Calculated properties

YHf2Au7(110) surface (P4/mmm, tetragonal); the study of adsorption in HSE06+D4 (starting from r2SCAN's structures); O adsorption energy (HSE06+D4) -0.77 eV
aragonite-type EuCO3; r2SCAN; average electron effective mass 1.10 m₀
I4/mcm V5Si3(110) on P42/nmc Nb4O5(100); r2SCAN+rVV10; work of separation per unit area 4.01 J m⁻²; d_min (film–substrate) 1.97 Å; contact potential difference Φ(V5Si3) − Φ(Nb4O5) 0.68 eV
Ru2NbAl (P4/mmm); r2SCAN; abs(C_Q) for Nb 7.10 MHz; highest-frequency Nb NQR line 1.18 MHz; V_zz(Al) 0.99 ×10²¹ V/m²; η of the EFG at Al 0.00; abs(C_Q) for Al 3.51 MHz; highest-frequency Al NQR line 1.05 MHz
Mn6Fe7 (R-3m, rhombohedral); r2SCAN; crystal density 7.17 g/cm^3; energy relative to competing phases 35 meV per atom; E_coh per atom 3.97 eV atom⁻¹; DOS at the Fermi level 0.52 per eV per atom
K2NaTlAs2 (Ibam, orthorhombic); r2SCAN+rVV10; energy above the convex hull 0.0 meV per atom; E_coh per atom 2.41 eV atom⁻¹; crystal density 4.29 g/cm^3; E_form (SOC) -0.507 eV atom⁻¹
Cr2S3 (R-3c, rhombohedral); r2SCAN; degree of spin polarisation of a current flowing in the best direction 0.00 %; largest altermagnetic band splitting 0.00 eV; average altermagnetic spin splitting 0.000 eV; stabilization energy of the best altermagnetic state over the best non-altermagnetic state -74.3 meV per magnetic atom
Zr2AlC MAX phase (P6_3/mmc, hexagonal); r2SCAN; abs(C_Q) for Al 19.1 MHz; highest-frequency Al NQR line 5.73 MHz; V_zz(C) 0.26 ×10²¹ V/m²; η of the EFG at C 0.00
Cu3(TeO3)Cl3 (P-1, triclinic); r2SCAN+U; mean net atomic charge of Cu from Bader analysis 1.01 e; mean net atomic charge of O from Bader analysis -1.18 e; mean net atomic charge of Te from Bader analysis 2.37 e; mean net atomic charge of Cl from Bader analysis -0.62 e
Y2Ag3Cd3 (R3m); r2SCAN; ρλ along the worst axis 15.9 ×10⁻¹⁶ Ω m²
TiCo4Al5 (P4/mmm, tetragonal); OFR2; volume per atom 12 Å3/atom
La2Si3 (Imm2, orthorhombic); r2SCAN; E_f -0.7 eV atom⁻¹
InTa3S6 (P6_3/mcm, hexagonal); r2SCAN; Bader volume averaged over In sites 31.7 Å³; Bader volume averaged over Ta sites 12.9 Å³; Bader volume averaged over S sites 24.9 Å³
Sr3LaCu2O8 (Amm2, orthorhombic); r2SCAN; Fermi-level DOS projected onto Sr 4d orbitals (per eV per Sr atom) 0.012; Fermi-level DOS projected onto La 5d orbitals (per eV per La atom) 0.018; Fermi-level DOS projected onto La 4f orbitals (per eV per La atom) 0.007; Fermi-level DOS projected onto Cu 3d orbitals (per eV per Cu atom) 0.40; Fermi-level DOS projected onto O 2p orbitals (per eV per O atom) 0.18
Hf2Zr2S7Se (P3m1, trigonal); HSE03; lowest photon energy hν with α ≥ 10 μm⁻¹ 2.178 eV; 589 nm reflectivity 33.63 %; real part of the complex refractive index at 589 nm 3.726; optical extinction coefficient at a wavelength of 589 nm 0.346; real part of the complex refractive index at 193 nm 2.519; optical extinction coefficient at a wavelength of 193 nm 1.768
Ba2Y2O5 (C2/m), N on O's site, site 4i at 0.34 0 0.62; r2SCAN with HSE06 band edges; unpaired-spin count for q = +2 1; unpaired-spin count for q = 0 1; unpaired-spin count for q = -1 0.00
PuFe2Si2 (C2/m, monoclinic); r2SCAN; number of electrons in occupied 6d states per Pu atom 2.8; E_F-referenced center of mass of the occupied Pu 6d partial DOS -3.35 eV; number of electrons in occupied 5f states per Pu atom 5.3; E_F-referenced center of mass of the occupied Pu 5f partial DOS -1.17 eV; number of electrons in occupied 3d states per Fe atom 6.8; E_F-referenced center of mass of the occupied Fe 3d partial DOS -2.51 eV
Ca2Au6In3 (Cmmm, orthorhombic); r2SCAN; DOS at the Fermi level (SOC included) 0.38 per eV per atom
ScAs3O9 (Cc, monoclinic); r2SCAN; band gap pressure coefficient 17.8 meV/GPa; theoretical volumetric deformation potential of the energy gap -0.67 eV; theoretical a_V (lowest direct gap) -0.35 eV; bulk modulus (K) 37.5 GPa
EuNi5As3(021) surface (Cmcm, orthorhombic), outermost layer half a layer of Ni, subsurface Eu; r2SCAN; direction-averaged surface stress (tensile positive) 0.8 N/m
BaLa5Ga3 (P-1, triclinic); r2SCAN (remark: the magnetic order is undecided); maximum local magnetic moment 0.13 μB; magnetisation μ_0M 0.04 T; magnitude of the spin polarisation of the Fermi-level density of states 5 %
SrCd2Ge2 (I4/mmm, tetragonal), antimony incorporated on the germanium sublattice (SbGe), on 1 of 10 sublattice sites; r2SCAN; unit-cell edge length a 4.514 Å; unit-cell parameter c 12.02 Å; average distance from the dopant site to its 5 nearest neighbors 2.948 Å; ΔV_atom/V_atom 2.313 %
Hf3TiS5Se3 (Cm); rVV10; volume per atom 23 Å3/atom
amorphous Ga0.39Al0.31Zn0.3O1.35; r2SCAN with HSE06's shift (remark: a learned potential made the glass); RI at 633 nm 1.834
Si0.78125Ge0.21875/Ge heterostructure on Ge(001); HSE06 + spin-orbit coupling; CBO (Ge relative to Si0.78125Ge0.21875) 0.592 eV; VBO (Si0.78125Ge0.21875 relative to Ge) -0.415 eV; theoretical bandgap of Si0.78125Ge0.21875 0.539 eV; theoretical bandgap of Ge 0.716 eV
IrSi3P2 (P1, triclinic); HSE06; theoretical min. direct gap 1.64 eV; theoretical band-gap energy (incl. SOC) 1.08 eV; theoretical minimum direct band gap with spin-orbit coupling 1.51 eV
I-42d MgSiAs2(101) on Pnma BiCuS2(001); r2SCAN+rVV10 with HSE06 band edges; VBO (MgSiAs2 relative to BiCuS2) 0.68 eV; CBO (MgSiAs2 relative to BiCuS2) 1.24 eV
HfTiMnCo (P4mm); r2SCAN; C11 335 GPa; C12 81.7 GPa; C13 86.0 GPa; C33 334 GPa; C44 64.6 GPa; C66 73.5 GPa
SrIr2GaSn (P4/nmm, tetragonal); r2SCAN; plasma energy ħω_p 3.80 eV; Fermi velocity v_F (rms) 5.49 ×10⁵ m/s; product of resistivity and mean free path 19.1 ×10⁻¹⁶ Ω m²; smallest principal plasma frequency 3.15 eV; highest plasma frequency ω_p in any direction 4.09 eV; ρ × λ (best axis) 16.3 ×10⁻¹⁶ Ω m²
Pd3Sn (P6_3/mmc, hexagonal), cell parameters taken from Ni3Sn; TM; theoretical band gap 0.0 eV
bcc W, uniaxially strained by +0.75% along [110]; PBEsol; volume per atom 16 Å3/atom; vs experimental value: unstrained W (Im-3m): volume = 15.85 Å³/atom (diffraction)
La5ScSe6 (C2/m, monoclinic); r2SCAN+rVV10; volume-normalized absorption cross section of a small nanosphere in water (400–700 nm) 33 μm²/μm³; volume-normalized absorption cross section of a small nanosphere in water (700–1350 nm) 18 μm²/μm³